DFT results

Au2 S2 Sb1 in C2/m, 121Sb Mössbauer spectrum by r²SCAN+rVV10 => isomer shift against InSb (Sb) -4.03 mm/s, quadrupole coupling (Sb) 15.77 mm/s, field gradient Vzz (Sb) -36.0 ×10²¹ V/m², field gradient's asymmetry (Sb) 0.30
Lu5 N8 Ti1 Zr2 in C2/m, (11-1)-oriented surface by GGA-PBEsol => surface energy 1.4 J/m2
Fe2 Mn1 Ni1 in R-3m by MACE-MPA-0 (machine-learned potential) => volume 11 Å³/atom
Al2 Ca2 Se5 in P-3m1 by LDA => volume 25 Å³/atom
Ag5 La6 Ru1 in Cmmm by r²SCAN => field gradient Vzz (Ru) 1.94 ×10²¹ V/m², field gradient's asymmetry (Ru) 0.69, quadrupole coupling size (Ru) 21.5 MHz, highest NQR line (Ru) 6.00 MHz
delafossite CuFeO2 in R-3m, Zn substituting for Cu, 25% Zn by PBEsol+DMFT => largest lasting moment of a d shell in the paramagnet 4.747 μB, largest instantaneous moment of a d shell 4.771 μB
a-Si23B9.2Al3.2O64.6 by r²SCAN (remark: a learned potential made the glass) => static dielectric constant 3.804
cabriite (Pd2CuSn) by r²SCAN => density 10.61 g/cm³, mean distance to the nearest neighbour 2.746 Å, lattice constant a 3.953 Å, lattice constant b 7.863 Å, lattice constant c 7.960 Å, shortest distance from Pd to another atom 2.675 Å [experiment: density = 11.1 g/cm³ (cabriite), a = 3.94 Å (X-ray powder diffraction, on the paper's own axes)]
thortveitite-type Sc2Ge2O7 in C2/m, -1.5% biaxial strain in the (100) plane by rigid-ion Morse (force field) => volume 12 Å³/atom
Mg4 Mn1 S1 Te4 in I-4, T = 300 K by r²SCAN+rVV10 => frequency below which heat is carried (50%) 28 cm-1, frequency below which heat is carried (90%) 50 cm-1
Br1 H3 O1 in R3m by HSE06+D3 => computed band gap 5.7 eV
Ba1 La2 O8 Te1 in P-1 by r²SCAN => mean Bader charge (Ba) 1.67 e, mean Bader charge (La) 2.20 e, mean Bader charge (Te) 3.40 e, mean Bader charge (O) -1.18 e
NiPd3Zn in C2/c by r²SCAN + SOC => spin magnetisation 0.21 T
B6 Mo5 in Cmmm, (111)-oriented surface by r²SCAN => work function 4.8 eV
S1 Se1 Zn2 in P-4m2 by r²SCAN => energy above hull 10 meV/atom, cohesive energy 3.01 eV/atom, density 4.76 g/cm³
Fe14 Ga1 Ti1 in Cmmm by r²SCAN => plasma frequency 4.12 eV, rms Fermi velocity 3.79 ×10⁵ m/s, resistivity times mean free path 12.9 ×10⁻¹⁶ Ω m², lowest plasma frequency 3.99 eV, highest plasma frequency 4.32 eV, resistivity times mean free path along best axis 10.9 ×10⁻¹⁶ Ω m²